ordered In₀.₇₅Al₀.₂₅As [I-42m, No. 121] | r2SCAN+D3(BJ)-ATM | volume 27 Å³ per atom
Au₄CeZn₂ [I4/mmm, No. 139] | DFT-r2SCAN | volume 19 Å³ per atom
F₆TaTl [R-3, No. 148] | DFT-HSE06 | volume 27 Å³ per atom
InScSn₂ [P4/mmm, No. 123] | DFT-r2SCAN | volume 25 Å³ per atom
Cd₃Hg₃S₄Se₂ [P3m1, No. 156] | DFT (LDA) | volume 26 Å³ per atom
HgMoO4 [C2/c] | r2SCAN+U | volume 14 Å³ per atom [experimental value: volume 13.58 Å³/atom (diffraction)]
NiRu₅ [P-6m2, No. 187] | OFR2 | volume 13 Å³ per atom
ordered InGa₀.₅Al₀.₅Sb₀.₅As₂.₅ [Cm, No. 8] | BEEF-vdW | volume 28 Å³ per atom
AuPdRhZr [Pmmm, No. 47], -0.8% uniaxial strain along [010] | PET-MAD-S 1.6 (machine-learned potential) | volume 16 Å³ per atom
Li₃Pt [Pmmm, No. 47] | DFT-PBEsol | volume 14 Å³ per atom
Cl₆CsNa₂Y [R3, No. 146] | PET-OMAD-S (machine-learned potential) | volume 29 Å³ per atom
PtS₄Se₂Zr₂ [Cm, No. 8] | PET-MAD-S 1.6+D3(BJ) (machine-learned potential) | volume 22 Å³ per atom
BaO₁₀Sm₂Ti₃ [Cmcm, No. 63] | DFT-r2SCAN | volume 13 Å³ per atom
Sc2TeSe [P-6m2] | DFT-PBEsol | volume 22 Å³ per atom
Cr₅V₄ [I4/mmm, No. 139] | DFT-r2SCAN | volume 12 Å³ per atom
BaLaCr2O8 [C2] | r2SCAN+U | volume 18 Å³ per atom